Simulation summary

Crystal  Symmetry  Case  Method  Remark  Result  experiment
pyrite-type OsSe₂  -  -  SCAN  -  volume 17 Å3/atom  volume = 17.52 Å³/atom (diffraction)
ZnFe₃  Pm3̄m, no. 221  -  DFT (r2SCAN)  -  mass density 8.00 g/cm3; atomisation energy per atom 3.85 eV/atom; Fermi-level density of states 0.672 per eV per atom  -
MgCaRb₂Cl₆  I4/m, no. 87  gap: HSE06, wavelength: 589, thickness: 500  r2SCAN with independent particles and HSE06's gap, at 589 nm  -  n at 589 nm (for ħω < direct Eg) 1.68; birefringence Δn at 589 nm for a photon energy below the direct gap 0.003  -
Si with 25% Ge, doped with 10^19.85 cm⁻³ Ga, grown at 900 °C  -  -  Ours   (r2SCAN)  -  log10 of the hole concentration in cm⁻³ 19.85; acceptor ionisation energy 0.0320 eV; μ − μ_sat -0.280 eV  -
WMoCSi  P3m1  -  DFT-PBEsol  -  a-axis length 2.961 angstrom; c 6.504 angstrom; mass density 10.76 g/cm3; average nearest-neighbor distance 2.277 angstrom  -
L12 Cu₃Pt  -  (111) surface plane  r2SCAN+rVV10  -  work function 5.1 eV  -
Lu₂O₂Te  P3̄m1, no. 164  -  r2SCAN+rVV10  -  volume 18 Å3/atom  -
L10 PdAu  P4/mmm  -  DFT (LDA)  doubtful  D(E) averaged from about 0.4 eV below to about 0.4 eV above EF 0.964 states/eV per atom  -
LiNbTe2  P63/mmc  -  HSE06 with spin-orbit coupling  -  computed energy gap 0.8 eV  -
SnZnCTe  R3m, no. 160  (112̄0) surface plane, 7.6 Å thick layer  WC  -  γ_surf 0.7 J/m²  -
LiF  -  [001] axis strained uniaxially by +1%  DFT-PBEsol  -  mass density 2.673 g/cm3; average nearest-neighbor distance 1.996 angstrom; minimum first-shell distance around F 1.996 angstrom; longest F bond length in the first coordination shell 2.022 angstrom; average transverse strain -0.249 %  unstrained LiF (cubic, Fm-3m): density = 2.64 g/cm³ (298 K)
ZnSrSi  P6̄m2, no. 187  -  DFT-PBEsol  -  mass density 4.31 g/cm3; Fermi-level density of states 0.41 per eV per atom  ZnSrSi (Ni2In type, P63/mmc): density = 4.13 g/cm³ (direct density measurement)
VCsF₄  Pmmn, no. 59  -  r2SCAN+U  -  ΔHf -3.2 eV/atom  -
ordered Hf₀.₅Zr₀.₅N  R3̄m, no. 166  -  DFT-PBEsol  -  mass density 10.65 g/cm3; Fermi-level density of states 0.31 per eV per atom  -
TiCs₂O₃  Cmcm, no. 63  -  DFT (r2SCAN)  -  computed direct gap Eg^dir 3.98 eV  -
Ag₂SrO₂  I4₁/amd, no. 141  -  DFT (r2SCAN)  -  ΔHf -1.3 eV/atom  -
AuPdMn₈  P4/mmm, no. 123  -  DFT (r2SCAN)  -  net magnetic moment μ 0.0 μB/atom  -
GaP  -  -  HSE06@PBE  -  computed energy gap 2.2 eV  band gap = 2.26 eV (cubic, 300 K)
rutile CrO2  P42/mnm  -  DFT (r2SCAN)  -  mass density 4.94 g/cm3; atomisation energy per atom 5.24 eV/atom; Fermi-level density of states 0.14 per eV per atom  density = 4.9 g/cm³, cohesive energy = 5.16 eV per atom
Pt2GeSi  Pmc21  (010) surface, 11.9 Å film  DFT-PBE  doubtful: it includes the strain energy of another functional's geometry  γ_surf 1.7 J/m²  -
VZnLiO₄  R3, no. 146  -  at 0 K, r2SCAN  -  maximum clamped Pockels coefficient r^S 0.35 pm/V; clamped Pockels figure of merit n³r maximised over direction 2.2 pm/V; maximum ratio of clamped n³r to the dielectric constant in the field direction 0.30 pm/V  -
Ni₂BaF₆  P4/mmm, no. 123  -  r2SCAN+U  -  maximum magnetic moment on an individual atom 1.74 μ_B; saturation magnetisation μ_0M_s 0.00 T; energy advantage of parallel spin alignment over the best alternative arrangement -64 meV per magnetic atom  -
TiV2P2S  P63/mmc  double counting: fixed, kelvin: 600  PBEsol+DMFT at 600 K with a fixed double counting  -  magnetic-ion character at the poorer band edge in DMFT, set to 0 if gapless or if a wide band determines the gap 0.0 %  -
PdIr₃P  P4/nmm, no. 129  -  DFT (r2SCAN)  -  mass density 16.42 g/cm3; signed distance to the hull of all other phases (positive above) 77 meV atom⁻¹; atomisation energy per atom 6.02 eV/atom; Fermi-level density of states 0.67 per eV per atom  -
A15 OsNb₃  Pm3̄n, no. 223  [001] axis strained uniaxially by -1%  SevenNet-l3i5 (machine-learned potential)  -  volume 17 Å3/atom  unstrained OsNb3 (Pm-3n): volume = 16.93 Å³/atom (diffraction)
Zn₄Pt₂Ir₃Mg  P4/mmm, no. 123  -  DFT (r2SCAN)  -  mass density 14.89 g/cm3; atomisation energy per atom 4.45 eV/atom; Fermi-level density of states 0.29 per eV per atom  -
As₂S₃  P6₃cm, no. 185  -  r2SCAN+rVV10  -  mass density 3.20 g/cm3; signed distance to the hull of all other phases (positive above) 26 meV atom⁻¹; atomisation energy per atom 3.20 eV/atom  As2S3 (phase not stated): density = 3.4 g/cm³ (298 K), cohesive energy = 3.32 eV per atom (heats of formation)
Ge₂Te₃Br₄  P3̄m1, no. 164  -  r2SCAN+D4  -  ΔHf -0.3 eV/atom  -
CoLi₄O₄  P1̄, no. 2  -  DFT (r2SCAN)  -  mass density 2.86 g/cm3; signed distance to the hull of all other phases (positive above) 56 meV atom⁻¹; atomisation energy per atom 4.26 eV/atom  -
Zr₂HfCN₂  P3m1, no. 156  -  PET-MAD-S 1.6 (machine-learned potential)  -  bulk modulus B0 209 GPa  -
rocksaline WMgN₂  -  -  r2SCAN+rVV10  -  mass density 10.19 g/cm3; signed distance to the hull of all other phases (positive above) -225 meV atom⁻¹; atomisation energy per atom 6.09 eV/atom  -
AgMo₃  Pm3̄n, no. 223  -  BLYP  -  volume 17 Å3/atom  -